At the DFT (r2SCAN) level, YPt6Ga (P4/mmm) shows a resistivity–mean free path product along the worst axis of 12.8 ×10⁻¹⁶ Ω m². At the a hybrid's calculation of manganese's light (HSE06 ΔSCF on r²SCAN+U's structure, scaled to measurement) level, MgSO3 (R-3) shows an Eem(Mn²⁺) of 1.9 eV. At the DFT (r2SCAN) level, a-Zr65W14Cu12Si9 (remark: a learned potential made the glass) shows a mass density of 7.90 g/cm3. At the r²SCAN+D3(BJ) level, a 2D sheet of Pt3PdSe8 (R-3m) (2-layer slab) shows a cleaving energy of 0.41 J m-2. According to PET-OMAD-S (machine-learned potential), SnHg2Cd2S5 (Imm2) has a softest optical mode frequency at q = 0 (negative if unstable) of -44.13 cm-1. According to DFT (r2SCAN), SrPd4In6 (I-42m) has a single-crystal elastic constant C11 of 132 GPa, a single-crystal elastic constant C12 of 51.0 GPa, a single-crystal elastic constant C13 of 58.9 GPa, a single-crystal elastic constant C33 of 145 GPa, a single-crystal elastic constant C44 of 29.9 GPa and a single-crystal elastic constant C66 of 22.8 GPa. At the DFT (r2SCAN) level, CaIrZnGe (R3m) (remark: metallic, and in good metals electrons carry most of the heat) shows a K/μ of 2.34, a P-wave velocity VP of 4.09 km/s, a shear wave velocity of 2.14 km/s, a mean acoustic wave velocity of 2.39 km/s, a Debye temperature of 261 K and a minimum lattice thermal conductivity κ_min of 0.63 W/(m K). According to DFT (r2SCAN), Sr2Mn3Sb2O2 (I4/mmm) (at 600 K) has a phonon frequency below which 50% of the heat is carried of 57 cm-1 and a phonon frequency below which 90% of the heat is carried of 191 cm-1.